Calculations on UCe2O6 (space group P-3m1) with r²SCAN+U yield a magnetization of 0.19 T and a spin polarisation at the Fermi level of 100 %.

With r2SCAN meta-GGA, we obtain for Zn2CaN2 (space group P-3m1) a volume per atom of 12.2 Å³/atom.

Experiment gives Ca3BN3 (P4/mmm) a volume of 14.78 Å³/atom (diffraction). With HSE06 hybrid DFT, we obtain for Ca3BN3 (space group P4/mmm) a volume per atom of 14.7 Å³/atom.

Calculations on Sc4PSe2S (space group P2/m) with r2SCAN meta-GGA yield a modulus of rigidity of 59.7 GPa, a Young's modulus of 148 GPa, a Poisson coefficient of 0.24, a density of 4.31 g/cm³, a bulk modulus (K) of 94.0 GPa and an AU of 0.60.

Calculations on AgZn2B (space group R3m) with r2SCAN meta-GGA yield an ab-plane ρ × λ of 8.638 10⁻¹⁶ Ω m² and an out-of-plane (c-axis) ρλ product of 13.31 10⁻¹⁶ Ω m².

Calculations on magnesium cyanamide (MgCN2) (space group R-3m) with HSE06+BSE yield a binding energy E_bind of the lowest momentum-direct exciton of 1.543 eV and a 589 nm refractive index with excitonic contributions included of 1.946.

With r2SCAN meta-GGA, we obtain for TiLaSbO6 (space group P312) a largest component of the Pockels tensor of 3.82 pm/V, a largest EO figure of merit n³r of 34.5 pm/V and a maximum n³r/ε with ε along the applied field of 1.53 pm/V.

Calculations on RuUS3 (space group Pnma) with r2SCAN meta-GGA yield a compression modulus of 114 GPa.

With r2SCAN meta-GGA, we obtain for MoCu3S4 (space group P-43m) an intensity reflection coefficient at 450 nm of 38 %, an intensity reflection coefficient at 550 nm of 30 %, an intensity reflection coefficient at 633 nm of 25 % and an intensity reflection coefficient at 650 nm of 28 %.

Calculations on TaTi5N6 (space group C2/m) with DFT (PBEsol) yield a volume per atom of 9.5 Å³/atom.

Calculations on GaCuPd2 (space group P4/mmm) with HSE12s yield a frequency of the lowest Γ-point optical mode (negative values denote imaginary frequencies) of 108.5 1/cm.

With r2SCAN meta-GGA, we obtain for P substituting for Te (site 1 of 5) in Cd5ZnSeTe5 (space group Cm) (1 in 15) a unit-cell edge length a of 16.75 Å, a lattice parameter b of 4.479 Å, a c of 10.76 Å, a mean dopant–neighbour distance over the 4 closest atoms of 2.460 Å and a per-atom volume change ΔV/V0 of -1.944 %.

Calculations on Pt2Ge3 (space group P21/m) with r2SCAN meta-GGA yield an interband part of Im ε(ω) at a photon energy of 3 eV of 15 and an interband part of Im ε(ω) at a photon energy of 5 eV of 9.2.

Calculations on Ba(AsF6)F (space group P-1) with GW (G0W0@r²SCAN) yield a calculated smallest direct gap of 8.96 eV, a quasi-particle pole strength at the valence band top of 0.80, a QP weight at the CBM of 0.87, a calculated band-gap energy (incl. SOC) of 8.95 eV and a calculated minimum direct band gap with spin-orbit coupling of 8.95 eV.

With r2SCAN meta-GGA, we obtain for RuHoSi (space group Pnma) a critical temperature Tc (Coulomb pseudopotential μ* = 0.10, 4f moments excluded) of 3.1 K and a critical temperature Tc (Coulomb pseudopotential μ* = 0.16, 4f moments excluded) of 1.2 K.

With r²SCAN+rVV10, we obtain for a (0 0 1) slab of ordered AlSb0.5As0.5 (space group P-4m2) (terminated by half a layer of Al over As, from the bulk band edges) a surface electron affinity (EA) of 4.32 eV.